[HSE] boron oxide-II: calculated lowest direct bandgap = 10.89 eV
[HSE] BaSeS3 (#62): calculated lowest direct bandgap = 2.43 eV, calculated band gap with SOC = 2.30 eV
[GW (G0W0 from r²SCAN)] β-platinum dioxide: calculated lowest direct bandgap = 1.68 eV, Z(VBM) = 0.72, renormalisation factor Z at the conduction-band minimum = 0.73, calculated band gap with SOC = 1.46 eV, calculated direct band gap with SOC = 1.66 eV [lab value: PtO2 (P-3m1): band gap = 1.8 eV (nanostructure, quoted from Jin et al.)]
[HSE] TlCuMnS2 (#119): calculated lowest direct bandgap = 2.14 eV, calculated band gap with SOC = 1.93 eV
[HSE] Ba2DyWO6 (#12) (remark: 4f levels left out): calculated lowest direct bandgap = 0.94 eV
[HSE] YAlGeO5 (Pbam): calculated lowest direct bandgap = 6.10 eV
[HSE] NaBaBO3 (#12): calculated lowest direct bandgap = 5.62 eV
[HSE] NiUSe3 (#62): calculated lowest direct bandgap = 0.67 eV
[HSE] ordered K0.5Na0.5TlI2 (#10): calculated lowest direct bandgap = 3.51 eV, calculated band gap with SOC = 3.16 eV, calculated direct band gap with SOC = 3.16 eV
[HSE] CuPt-ordered Ga0.5Al0.5As: calculated lowest direct bandgap = 1.69 eV, ρ_calc = 4.46 g/cc, energy relative to competing phases = 3 meV per atom
[HSE] Mg8V5O16 (#1): calculated lowest direct bandgap = 1.47 eV
[HSE] NiInTeO6 (#102): calculated lowest direct bandgap = 1.75 eV, calculated band gap with SOC = 1.68 eV